Calculations on Ni3Pt4 [R3, rhombohedral] with DFT (r2SCAN) yield a largest site-resolved magnetic moment of 1.01 Bohr magnetons, a magnetisation μ_0M of 0.51 T, an absolute DOS spin polarization at E_F of 63 % and an energy change from FM to the most stable non-FM ordering of 82 meV per magnetic atom.
With DFT (r2SCAN), we obtain for BaMn3S4 [P2_1/m, monoclinic] a largest site-resolved magnetic moment of 4.30 Bohr magnetons, a magnetisation μ_0M of 0.00 T and an energy change from FM to the most stable non-FM ordering of -120 meV per magnetic atom.
Calculations on Mn5Fe3Si16 [Cm] with DFT (r2SCAN) yield a largest site-resolved magnetic moment of 1.45 Bohr magnetons, a magnetisation μ_0M of 0.00 T and an energy change from FM to the most stable non-FM ordering of -24 meV per magnetic atom.
With hybrid DFT (HSE06), we obtain for NiCm2HfAs2F4 [P3m1, trigonal] (remark: the magnetic order is undecided) a largest site-resolved magnetic moment of 6.48 Bohr magnetons, a magnetisation μ_0M of 0.00 T and an energy change from FM to the most stable non-FM ordering of 0.0 meV per magnetic atom.
Calculations on CaIrO3F [P2_1/c, monoclinic] with DFT (r2SCAN) yield a largest site-resolved magnetic moment of 0.61 Bohr magnetons, a magnetisation μ_0M of 0.00 T and an energy change from FM to the most stable non-FM ordering of -69 meV per magnetic atom.
With DFT (r2SCAN), we obtain for CuZnO2 [C2/m] a largest site-resolved magnetic moment of 0.62 Bohr magnetons, a magnetisation μ_0M of 0.00 T and an energy change from FM to the most stable non-FM ordering of -15 meV per magnetic atom.
Calculations on Sr2CuTeO6 [I4/m, tetragonal] with r²SCAN+rVV10 (remark: the magnetic order is undecided) yield a largest site-resolved magnetic moment of 0.69 Bohr magnetons, a magnetisation μ_0M of 0.09 T and an energy change from FM to the most stable non-FM ordering of 0.0 meV per magnetic atom. In the lab, it shows an ordered moment of 0.69 μB (for Cu, at 1.5 K, by neutron diffraction).
With DFT (r2SCAN), we obtain for Ti3MnCo4Sn3Sb [P-43m] a largest site-resolved magnetic moment of 3.58 Bohr magnetons, a magnetisation μ_0M of 0.05 T, an absolute DOS spin polarization at E_F of 17 % and an energy change from FM to the most stable non-FM ordering of 10 meV per magnetic atom.
Calculations on modderite (CoAs) with DFT (r2SCAN) yield a largest site-resolved magnetic moment of 0.38 Bohr magnetons, a magnetisation μ_0M of 0.15 T, an absolute DOS spin polarization at E_F of 48 % and an energy change from FM to the most stable non-FM ordering of 11 meV per magnetic atom.
Calculations on Cu2O3 [R-3c] with r²SCAN+U yield a largest site-resolved magnetic moment of 0.88 Bohr magnetons, a magnetisation μ_0M of 0.00 T and an energy change from FM to the most stable non-FM ordering of -99 meV per magnetic atom.
With r²SCAN+U+rVV10, we obtain for La2CuO2(O2)2 [P-1, triclinic] a largest site-resolved magnetic moment of 0.59 Bohr magnetons, a magnetisation μ_0M of 0.00 T and an energy change from FM to the most stable non-FM ordering of -164 meV per magnetic atom.
Calculations on LuCo3NiB [P6/mmm, hexagonal] with r²SCAN+rVV10 (remark: the magnetic order is undecided) yield a largest site-resolved magnetic moment of 1.12 Bohr magnetons, a magnetisation μ_0M of 0.54 T, an absolute DOS spin polarization at E_F of 54 % and an energy change from FM to the most stable non-FM ordering of 0.0 meV per magnetic atom.
With r²SCAN+U+rVV10, we obtain for BiNi3O6 [P2_12_12_1, orthorhombic] (remark: the magnetic order is undecided) a largest site-resolved magnetic moment of 1.66 Bohr magnetons, a magnetisation μ_0M of 0.04 T, an absolute DOS spin polarization at E_F of 32 % and an energy change from FM to the most stable non-FM ordering of -5 meV per magnetic atom.
Calculations on Sc7Pd2Te2 [Imm2, orthorhombic] with DFT (r2SCAN) (remark: the magnetic order is undecided) yield a largest site-resolved magnetic moment of 0.10 Bohr magnetons, a magnetisation μ_0M of 0.04 T, an absolute DOS spin polarization at E_F of 3 % and an energy change from FM to the most stable non-FM ordering of 1 meV per magnetic atom.
Calculations on BaCu3O4 [Cmmm, orthorhombic] with r²SCAN+U yield a largest site-resolved magnetic moment of 0.62 Bohr magnetons and a magnetisation μ_0M of 0.00 T.